Calculated properties

At the r2SCAN meta-GGA level, Ni15Zn4Ge (P4/mmm) shows a spontaneous magnetization of 0.34 T and a spin polarisation at the Fermi level of -59 %.
At the r2SCAN meta-GGA level, CsCl-type RhBe shows a transition temperature Tc calculated with μ* set to 0.10 of 0.51 K and a transition temperature Tc calculated with μ* set to 0.16 of 0.00 K.
At the r²SCAN+D3(BJ) level, C18H10Cl2O2S2 (P-1) (4 GPa) shows a length of lattice vector a of 3.520 angstrom, a unit-cell parameter b of 8.365 angstrom, a c-axis lattice parameter of 10.84 angstrom, a density of 2.057 g/cm³, an average distance from each atom to its closest neighbor of 1.262 angstrom and a shortest center-to-vertex distance in the O coordination polyhedron of 1.224 angstrom. When C18H10Cl2O2S2 (P-1) is measured, a = 3.861, b = 8.825, c = 11.232 Å (single crystal, 130 K, single-crystal X-ray diffraction, on the paper's own axes).
At the r²SCAN+rVV10 with HSE06 band edges level, a MoSSe/WTe2 heterobilayer shows an electron barrier from WTe2 into MoSSe of -0.0533 eV.
According to r²SCAN+rVV10, Hf2TeS6 (C2/m) (at 300 K) has a 50% quantile of the κL-weighted phonon frequency distribution for a 100 nm grain size of 48 cm-1 and a 90% quantile of the κL-weighted phonon frequency distribution for a 100 nm grain size of 125 cm-1.
According to DFT (PBEsol), the point defect P(Se) in Bi3SeS3 (P2_1/m) (1 out of 4) has a length of lattice vector a of 8.692 angstrom, a unit-cell parameter b of 3.946 angstrom, a c-axis lattice parameter of 11.33 angstrom, a mean distance between the dopant and its 6 nearest neighbours of 2.920 angstrom and a relative change in volume per atom of -0.989 %.
At the r2SCAN meta-GGA level, HfNbCu2Si4 (P4mm) shows a L* of 78, an a* of 5, a CIELAB b* of 3 and a CIELAB chroma C* of 5.
According to r²SCAN+rVV10, C4H6Cl4N2Te (P-1) has a C 2p orbital occupancy per atom of 2.7, a carbon 2p band centre (filled states only, valence band top at zero) of -4.38 eV, a H 1s orbital occupancy per atom of 0.6, a hydrogen 1s band centre (filled states only, valence band top at zero) of -4.57 eV, a N 2p orbital occupancy per atom of 3.6 and a nitrogen 2p band centre (filled states only, valence band top at zero) of -2.83 eV.
At the r²SCAN+U level, ZnMnIn2F6 (Fm-3m) shows a nearest-neighbour Zn–F distance of 2.05 angstrom, a nearest-neighbour Mn–F distance of 2.13 angstrom and a nearest-neighbour In–F distance of 2.95 angstrom.
According to r2SCAN meta-GGA, Mg2CdZnO4 (I-42m) has a magnetic moment per atom of 0.00 μ_B/atom.
According to r²SCAN+rVV10, the (100) surface of Ge3Se4Br4 (P-42m) has a γ_surf of 0.09 J/m².
At the r²SCAN+rVV10 with HSE06 band edges level, a GaSb (110)/Si (110) junction, coincidence cell 2 shows a hole barrier from GaSb into Si of 0.309 eV and an electron barrier from Si into GaSb of -0.192 eV. When the interface of Si with GaSb is measured, the valence band offset is 0.05 eV (in size, photoemission) and the conduction band offset is 0.49 eV (Si's edge is the higher, (110) face, amorphous Si on GaSb(110), staggered gaps, photoemission).
According to r²SCAN+rVV10 with HSE06 band edges, the point defect Cl(S) in Mg2TeS (P3m1) (under the most favorable growth conditions for the defect) (remark: further charges may be stable) has a formation energy (charge +1, Fermi level at VBM) of -1.11 eV.
According to r²SCAN+rVV10, Ba2Ag4SnSb3 (P-4m2) has a Sn 5p orbital occupancy per atom of 3.0, a DOS-weighted average of E − EF over occupied Sn 5p states of -2.66 eV, a Sb 5s orbital occupancy per atom of 1.7, a DOS-weighted average of E − EF over occupied Sb 5s states of -9.31 eV, a Sb 5p orbital occupancy per atom of 4.2 and a DOS-weighted average of E − EF over occupied Sb 5p states of -2.52 eV.
At the r2SCAN meta-GGA level, spinel HgAl2S4 shows a stiffness coefficient c11 of 111 GPa, a stiffness coefficient c12 of 76.7 GPa and a stiffness coefficient c44 of 56.6 GPa.
According to r²SCAN+rVV10, C4HN5 (P2_1/c) has a nearest-neighbour H–N distance of 1.02 angstrom, a nearest-neighbour C–N distance of 1.15 angstrom and a first-neighbor distance r(N–N) of 1.31 angstrom.
At the r2SCAN meta-GGA level, Sr2Ru2NiIrAs4 (C222) shows a distance from Ru to its farthest first-shell neighbor of 2.413 angstrom.
At the PET-MAD-S 1.6 (machine-learned potential) level, Ti3MoAl2 (Cmmm) ((100)-plane biaxial strain: -1.5%) shows an E_strain of 5.605 meV/atom and a mean in-plane stress (negative in compression) of -3.893 GPa.
According to r2SCAN meta-GGA, Ta2RuPt (I4/mmm) has an unscreened Drude plasma energy of 6.32 eV, a lowest principal unscreened plasma frequency of 4.93 eV, a lowest plasmon frequency of 14.26 eV, an absorptance averaged over the solar spectrum in the opaque limit of 38 %, a fraction of daylight transmitted by a 10-nm-thick film of 16 % and a bandwidth of hyperbolic dispersion of 0.00 eV.
According to r2SCAN meta-GGA, Y2HfN3 (I4/mmm) has an interband imaginary permittivity ε″ at 3 eV of 2.1 and an interband imaginary permittivity ε″ at 5 eV of 5.1.
According to vdW-DF3-opt2, L21 Pd2HfIn has a length of lattice vector a of 6.539 angstrom. When it is measured, a = 6.534 Å (polycrystal, powder X-ray diffraction).
According to r2SCAN meta-GGA, Ti4C3N (Pm-3m) has an unscreened Drude plasma energy of 4.82 eV, a lowest plasmon frequency of 12.13 eV, an absorptance averaged over the solar spectrum in the opaque limit of 52 %, a fraction of daylight transmitted by a 10-nm-thick film of 34 % and an average imaginary part of the interband relative permittivity (800–2500 nm) of 16.
According to DFT (PBEsol), Ti5Ir6Cu (Immm) has a density of electronic states g(E) within roughly 0.4 eV on either side of the Fermi level of 0.720 states/eV per atom.
According to r2SCAN meta-GGA, Si2Se (Cmcm) has a V/N of 23.6 Å^3/atom.
According to r2SCAN meta-GGA, Ti3NbFe2 (P4/mmm) has a c33 of 263.4 GPa, a c44 of 82.67 GPa, a Poisson's ratio (Voigt–Reuss–Hill average) of 0.301, a longitudinal wave velocity of the polycrystalline aggregate of 6.500 km s⁻¹, a transverse wave speed cT in a polycrystalline solid of 3.466 km s⁻¹ and a θD^el of 474.8 K.
According to r²SCAN+rVV10 shifted to the HSE06 gap, C22H28CoN2O10 (P-1) has a direct optical absorption onset E_onset at 1 μm⁻¹ of 3.22 eV, a calculated absorption onset relative to the band gap of 0.04 eV, a direct optical absorption onset E_onset at 10 μm⁻¹ of 4.70 eV, a direct contribution to the absorption coefficient at 589 nm of 0.00 per μm and an ideal solar cell efficiency η (thickness L = 0.5 μm, direct absorption) of 1.7 %.
According to vdW-DF2, La2Zr2O7 (Fd-3m) has an E_f of -3.89 eV/atom. Experiment gives it a formation enthalpy of -3.865 eV/atom (powder, 298 K, high-temperature oxide melt drop solution calorimetry).
At the r²SCAN+U level, SrNi2TeO6 (R3) shows a principal EFG component Vzz at the Sr site of 7.46 ×10²¹ V/m², a Sr-site field-gradient asymmetry parameter of 0.00, an abs(CQ) for Sr of 55.0 MHz, a frequency of the uppermost Sr NQR line of 9.17 MHz, a principal EFG component Vzz at the Te site of 0.58 ×10²¹ V/m² and a Te-site field-gradient asymmetry parameter of 0.00.
According to r²SCAN+rVV10, TiGeSe4 (Cmc2_1) has a first-neighbor distance r(Se–Se) of 2.32 angstrom, a nearest-neighbour Ge–Se distance of 2.44 angstrom and a nearest-neighbour Ti–Se distance of 2.63 angstrom.
According to TPSSh, 2H-YCuO2 (P6_3/mmc) has a calculated band gap Eg of 3.53 eV. When YCuO2 (phase not stated) is measured, the optical gap is 3.5 eV.
According to r2SCAN meta-GGA, Sc4FeIn3 (P4/mmm) has a stiffness coefficient c11 of 101 GPa, a stiffness coefficient c12 of 62.4 GPa, a stiffness coefficient c13 of 62.2 GPa, a stiffness coefficient c33 of 93.1 GPa, a stiffness coefficient c44 of 47.9 GPa and a stiffness coefficient c66 of 52.5 GPa.
According to PBEsol+DMFT, Hf2CoN (Cmcm) has a largest screened d-shell local moment in the paramagnetic phase of 0.289 μ_B, a maximum equal-time d-shell moment of 1.457 μ_B and a quasiparticle mass enhancement 1/Z of 1.294.